Calculations on Ag2ZnPbS2Te2 (space group Fmm2) with LDA yield a cell volume per atom of 26 Å^3/atom.

Calculations on YPd8Cu4 (space group I4/mmm) with r²SCAN yield a cell volume per atom of 15 Å^3/atom.

With r2SCAN+rVV10, we obtain for Bi3In2Se7I (space group Pnma) a cell volume per atom of 29 Å^3/atom.

With HSEsol, we obtain for NiPtAs2 (space group P-3m1) a cell volume per atom of 15 Å^3/atom.

Calculations on ZrCdMg2 (space group P4/mmm) with HSE yield a cell volume per atom of 21 Å^3/atom.

Calculations on B1 ScSe with MACE-MPA-0 (machine-learned potential) yield a cell volume per atom of 20 Å^3/atom. As measured, ScSe (Fm-3m) has a volume of 20.09 Å³/atom (diffraction).

Calculations on La6SiBi2Te3 (space group C2/m) with r2SCAN+rVV10 yield a cell volume per atom of 34 Å^3/atom.

With PET-OMAD-S+D3(BJ) (machine-learned potential), we obtain for PbBrI (space group R-3m) ((0001)-plane biaxial strain: -2%) a cell volume per atom of 35 Å^3/atom.

With r²SCAN, we obtain for SnGeSe2 (space group Cm) a cell volume per atom of 26 Å^3/atom.

Calculations on Ta11W (space group Cmmm) with r²SCAN yield a cell volume per atom of 18 Å^3/atom.

Calculations on CaO2 (space group Immm) with PET-OMat-S (machine-learned potential) yield a cell volume per atom of 13 Å^3/atom.

With r²SCAN, we obtain for Y3MgAu3In2 (space group Amm2) a cell volume per atom of 23 Å^3/atom.